Computed values

Ruddlesden–Popper Al$_{2}$Nd$_{2}$SrO$_{7}$(001) slab; r2SCAN+rVV10 (remark: 4f levels left out); surface ionization potential: 4.61 eV
monoclinic Zn$_{2}$MgPBr$_{3}$ (Pm, no. 6), in the unit cell of CdZn$_{2}$PBr$_{3}$; HSE06; theoretical E$_{g}$ (direct): 2.826 eV
orthorhombic Zn$_{2}$La$_{2}$O$_{5}$ (Pnma, no. 62); HSE06; ε$_{∞}$: 4.09; min. optical phonon freq. (Γ point): 45 cm^-1; maximum zone-center phonon frequency with LO-TO splitting: 601 cm^-1
rhombohedral TaIr$_{3}$Ba$_{4}$O$_{12}$ (R-3m, no. 166); r2SCAN; nearest-neighbour Ta–O distance: 1.99 Å; nearest-neighbour Ir–O distance: 2.03 Å; nearest-neighbour Ba–O distance: 2.77 Å
Cu2TiTe3 (C2/m), holes; r2SCAN + SOC (remark: The undoped crystal's own electrons and holes change the coefficient by 10 μV/K or more up to 10²⁰ per cm³ at 300 K, up to 10²⁰ at 600 K and up to 10²⁰ at 900 K, and the second set's often at heavier doping and lower temperature too. Those values hang on the overlap, and on giving electrons and holes the same relaxation time. r2SCAN can close a real gap); thermoelectric power at 300 K and a carrier density of 1e+18 cm⁻³: 25 μV/K; thermoelectric power at 300 K and a carrier density of 1e+19 cm⁻³: 44 μV/K; thermoelectric power at 300 K and a carrier density of 1e+20 cm⁻³: 94 μV/K; thermoelectric power at 300 K and a carrier density of 1e+21 cm⁻³: 35 μV/K
monoclinic Pt$_{3}$Rh$_{3}$W$_{2}$ (Pm, no. 6); r2SCAN; E$_{f}$: -0.26 eV/atom
2H-MoSe2 (P63/mmc); RPBE (remark: it relaxed far from the starting structure; from a calculation that gave no moduli); C$_{11}$: 119 GPa; C$_{12}$: 27.9 GPa; C$_{13}$: 0.3 GPa; C$_{33}$: 1.3 GPa; C$_{44}$: 0.0 GPa; C$_{66}$: 45.5 GPa; vs experiment: C11 = 191 GPa (single crystal, micro-Brillouin light scattering), C12 = 49 GPa (single crystal, micro-Brillouin light scattering), C33 = 54.9 GPa (femtosecond pump-probe), C44 = 17.75 GPa (Raman spectroscopy), C66 = 71 GPa (single crystal, micro-Brillouin light scattering)
monoclinic KSrC$_{2}$O$_{6}$ (C2/c, no. 15); HSE06; largest sphere-integrated O moment magnitude: 0.12 Bohr magnetons
tetragonal Al$_{2}$CS (I-42d, no. 122); G₀W₀@HSE06; lowest direct HSE06+G0W0 bandgap: 3.18 eV; minimum direct gap minus fundamental gap (G0W0 on HSE06): 0.00 eV
monoclinic AlAuAg$_{2}$F$_{6}$ (C2/m, no. 12), conduction electrons; r2SCAN + SOC; peak relaxation-time-normalized power factor at 300 K: 6.3 ×10¹⁰ W/(m K² s); peak relaxation-time-normalized power factor at 600 K: 18 ×10¹⁰ W/(m K² s); peak relaxation-time-normalized power factor at 900 K: 31 ×10¹⁰ W/(m K² s)
monoclinic C$_{10}$H$_{8}$Cl$_{2}$N$_{8}$Zn (Cc, no. 9); r2SCAN+rVV10; average electron effective mass: 9.50 mₑ
monoclinic Ag$_{2}$AcO$_{4}$ (C2/c, no. 15); r2SCAN; E$_{hull}$: 0.0 meV/atom; E$_{coh}$: 4.43 eV/atom; ρ: 8.27 g/cm³; formation energy per atom including spin-orbit coupling: -1.487 eV/atom
CsCeAuTe3 (Cmcm); r2SCAN+rVV10; volume: 35.4 A^3/atom
orthorhombic thorium diarsenide (Pnma, no. 62); r2SCAN; stiffness matrix element C$_{11}$: 151 GPa; stiffness matrix element C$_{12}$: 65.1 GPa; stiffness matrix element C$_{13}$: 66.4 GPa; stiffness matrix element C$_{22}$: 166 GPa; stiffness matrix element C$_{23}$: 54.8 GPa; stiffness matrix element C$_{33}$: 167 GPa
orthorhombic Zn$_{2}$RhSr (Cmcm, no. 63); r2SCAN; ħω_p: 4.35 eV; root mean square (RMS) electron velocity on the Fermi surface: 5.79 ×10⁵ m/s; bulk resistivity × electron mean free path: 16.4 ×10⁻¹⁶ Ω m²; minimum plasma frequency: 2.71 eV; max. plasma freq.: 5.38 eV; ρλ product along the best axis: 11.6 ×10⁻¹⁶ Ω m²
tetragonal HoSF (P4/nmm, no. 129); r2SCAN; electron polaron coupling constant α: 1.41; stabilisation energy of the electron polaron: 62 meV; polaron-renormalized electron effective mass: 0.50 mₑ; Fröhlich coupling constant α for holes: 1.95; hole polaron binding energy: 87 meV; polaron effective mass m$_{p}$* (holes): 1.1 mₑ
tetragonal Fe$_{5}$SiB$_{2}$(110) slab (I4/mcm, no. 140), outermost layer B, subsurface Fe$_{4}$B$_{2}$; r2SCAN; work function: 4.94 eV
tetragonal BaNd$_2$CoS$_5$ (I4/mcm, no. 140), (1 0 1) slab, top layer a half layer of S, then Nd, from the bulk band edges; r2SCAN (remark: 4f levels left out); conduction band minimum below the vacuum level: 4.58 eV
SrFeRuGe2 (I-4m2); r2SCAN; optical absorption per unit volume of a small spherical particle in water between 400 and 700 nm: 14 μm²/μm³; optical absorption per unit volume of a small spherical particle in water between 700 and 1350 nm: 5.6 μm²/μm³
tetragonal MnCo$_2$InC (P4/mmm, no. 123); r2SCAN; ħω_p: 1.75 eV; root mean square (RMS) electron velocity on the Fermi surface: 1.99 ×10⁵ m/s; bulk resistivity × electron mean free path: 36.9 ×10⁻¹⁶ Ω m²; minimum plasma frequency: 1.56 eV; max. plasma freq.: 2.08 eV; ρλ product along the best axis: 27.3 ×10⁻¹⁶ Ω m²
TiPdGe (Pnma), -1% biaxial strain in the (100) plane; LDA; volume: 14.6 A^3/atom; vs experiment: unstrained TiPdGe (P-62m): volume = 15.52 Å³/atom (293 K, diffraction)
SrNi2V2O8 (I41cd); r2SCAN+U; min. optical phonon freq. (Γ point): 53 cm^-1
monoclinic ordered Hf$_{2}$NiAs$_{0.5}$P$_{0.5}$ (Pm, no. 6); r2SCAN; volume: 16.6 A^3/atom
orthorhombic Al$_{5}$InP$_{6}$ (C222, no. 21); HSE06 (remark: without LO-TO splitting); highest-frequency Γ mode without LO–TO splitting: 452 cm^-1